TaSn2 in contact with AlN (10-10) by DFT (r2SCAN) => γ_int 2.10 J/m^2
tetragonal CoSn2 (cobalt distannide) in I4/mcm, tetragonal by DFT (r2SCAN) => volumetric expansion from zero-point vibrations relative to the static lattice 0.49 % of volume, equilibrium volume at 300 K 18.44 A^3/atom, ρ(300 K) 8.89 g cm⁻³, static bulk modulus B_0 102 GPa, incompressibility at 0 K 100 GPa, incompressibility at 300 K 93 GPa; vs lab value: volume 18.42 Å³/atom (diffraction)